DFT results

r2SCAN+rVV10 gives amorphous Bi63Nb25Al12 oxide (remark: a learned potential made the glass) a Cahill minimum lattice thermal conductivity at room temperature of 0.56 W m⁻¹ K⁻¹, a high-temperature k_min from the Cahill model of 0.59 W m⁻¹ K⁻¹, a speed of sound (longitudinal) of 3.14 km/s and a transverse sound velocity of 1.77 km/s.
r2SCAN+rVV10 with HSE06 band edges predicts that the CsBr (110) [Pm-3m]/CaF2 (110) [Fm-3m] interface has a valence band step from the substrate to the film of 2.60 eV and a conduction band step from the substrate to the film of -1.33 eV.
When Ba2MgWO6 (Fm-3m) is measured, the bulk modulus is 137 GPa (powder, high-pressure equation of state). DFT (PBEsol) predicts that double perovskite Ba2MgWO6 in Fm-3m has a bulk modulus B of 136 GPa.
r2SCAN meta-GGA predicts that Pd3NiTiZr2As4 in Pm has a density of states at the Fermi energy of 0.14 per eV per atom.
r2SCAN+rVV10 predicts that NbCuCs2Se4 in Fddd has a shear elastic modulus of 6.6 GPa, a tensile modulus of 17.8 GPa, a ν of 0.35, a theoretical density of 4.65 g cm⁻³, a B of 18.2 GPa and a universal anisotropy index A^U of 11.
r2SCAN+rVV10 shifted to the HSE06 gap gives Rb2CsSb2Cl9 in P-3m1 a threshold energy for direct absorption of 1 per micrometer of 2.97 eV, a calculated absorption onset energy minus bandgap of 0.16 eV, a threshold energy for direct absorption of 10 per micrometer of 3.20 eV, a coefficient of direct absorption for 589 nm light of 0.00 per μm and an ideal PCE at 0.5 μm absorber thickness (direct transitions only) of 4.6 %.
HSE06 + spin-orbit coupling gives Sb2Se3 in P21/m an undoped electrical conductivity normalised by relaxation time τ (third principal axis, 300 K) of 0.00010 ×10¹⁸ per Ω m s, an undoped electrical conductivity normalised by relaxation time τ (third principal axis, 600 K) of 0.017 ×10¹⁸ per Ω m s and an undoped electrical conductivity normalised by relaxation time τ (third principal axis, 900 K) of 0.13 ×10¹⁸ per Ω m s.
r2SCAN meta-GGA gives CsK2B4PO10 in P-1 an electric field gradient V_zz at Cs of 8.30 ×10²¹ V/m², an electric field gradient asymmetry η at the cesium nucleus of 0.93, an absolute value of the nuclear quadrupole coupling constant of cesium of 0.688 MHz, a maximum cesium nuclear quadrupole resonance (NQR) frequency of 0.134 MHz, an electric field gradient V_zz at P of 4.37 ×10²¹ V/m² and an electric field gradient asymmetry η at the phosphorus nucleus of 0.82.
r2SCAN meta-GGA gives Al2InRh3 in P4/mmm an unscreened Drude plasma energy of 5.06 eV, a lowest of the three principal unscreened plasma energies of 4.87 eV, a lowest volume plasmon energy E_p of 19.27 eV, a solar absorptance α_s (opaque) of 45 %, a luminous transmittance T_lum for a 10 nm thin film of 29 % and a hyperbolic window width of 0.00 eV.
r2SCAN meta-GGA gives melt-quenched amorphous Ni-Si-Nb (29 at.% Si and 19 at.% Nb, balance Ni) (remark: a learned potential made the glass) a harmonic c_V at 100 K of 0.218 J/(g K), a harmonic c_V at 150 K of 0.303 J/(g K), a harmonic c_V at 200 K of 0.352 J/(g K), a harmonic c_V at 250 K of 0.380 J/(g K), a harmonic c_V at room temperature of 0.397 J/(g K) and a harmonic c_V at 400 K of 0.416 J/(g K).
r2SCAN+rVV10 and r2SCAN predicts that indium(III) selenide in I41md has an electron polaron coupling constant α of 0.853, an electron polaron binding energy of 17 meV, a polaronic electron mass of 0.26 m0, a hole polaron coupling constant (Froehlich alpha) of 1.72, a h⁺ polaron binding energy of 36 meV and a h⁺ polaron eff. mass of 1.5 m0.
Experimentally, AgHoTe2 (trigonal, CuScS2 type, P3m1) has a density of 7.8 g/cm³ (X-ray). r2SCAN+rVV10 gives AgHoTe2 in P-421m a shear elastic modulus of 24.2 GPa, a tensile modulus of 62.3 GPa, a ν of 0.29, a theoretical density of 7.62 g cm⁻³, a B of 49.1 GPa and a universal anisotropy index A^U of 0.77.
r2SCAN+rVV10 with HSE06 band edges gives Si vacancy in SiAs4Se8 in F-43m a zero-phonon transition energy for electron capture by the q = -3 defect of 0.76 eV, a lattice relaxation energy for electron capture by the -3 charge state of 0.16 eV, a luminescence peak if a centre of charge -3 captures an electron radiatively of 0.60 eV and an emission bandwidth at room temperature for electron capture by a center of charge -3 of 0.21 eV.
r2SCAN meta-GGA gives SrRh2B2 in I4/mmm an average Bader volume per Sr atom of 18.8 Å³, an average Bader volume per Rh atom of 18.0 Å³ and an average Bader volume per B atom of 12.7 Å³.
r2SCAN meta-GGA gives the (001) surface of La4Ni3O10 in I4/mmm (ending in O over La, NiO2 and LaO) a vacuum work function of 3.13 eV.
r2SCAN+U+rVV10 predicts that vanadium(III) oxychloride in Pmmn has a m_h* along b of 4.8 m0, a hole effective mass along the a axis of 6.4 m0 and a m_h* along c of 18 m0.
r2SCAN meta-GGA predicts that Pd2ScSb(331) in Fm-3m has a surface energy of 1.04 J/m².
r2SCAN+rVV10 with HSE06 band edges predicts that the MgSe (100) [Fm-3m]/InGaP2 (100) [P-4m2] [zincblende (110)] interface has a valence band step from the substrate to the film of -0.899 eV and a conduction band step from the substrate to the film of -0.143 eV.
r2SCAN+rVV10 gives InAsS in P21/m (300 K) a phonon thermal conductivity of 1.5 W m⁻¹ K⁻¹, a lattice thermal conductivity κ_l in the absence of isotopic disorder of 1.5 W m⁻¹ K⁻¹, a polycrystalline lattice thermal conductivity (100 nm grain size) of 1.4 W m⁻¹ K⁻¹, a phononic thermal diffusivity of 0.83 mm²/s, a heat capacity at constant volume (C_v) of 1.80 MJ/(m³ K) and a heat-capacity-weighted relative anharmonic linewidth (% of phonon frequency) of 7.7.
r2SCAN+rVV10 predicts that InLaBa3S6 in R-3c (600 K) has a third- to second-order force ratio F_3/F_2 in percent at classical thermal displacements of 26, a four-phonon percentage of the total scattering rate of heat-carrying phonons of 8 and a tunnelling contribution as a percentage of thermal conductivity of 25.
In experiments on Li2O2 (P63/mmc), the optical gap is 3.0 eV (powder, 295 K, UV/Vis diffuse reflectance). HSE06 hybrid DFT gives lithium peroxide in P-62m a calculated E_g (direct) of 5.20 eV and a calculated band-gap energy (incl. SOC) of 4.22 eV.
r2SCAN+rVV10 gives PTO in P21/m a C46 of -3.0 GPa.
r2SCAN+rVV10 predicts that InLa2SrO in P4/mmm has a C11 of 126 GPa, a C12 of 40.2 GPa, a C13 of 33.7 GPa, a C33 of 105 GPa, a C44 of 41.5 GPa and a C66 of 37.9 GPa.
rev-vdW-DF2 gives HfPt6Al in P4/mmm a calculated band gap of 0.00 eV.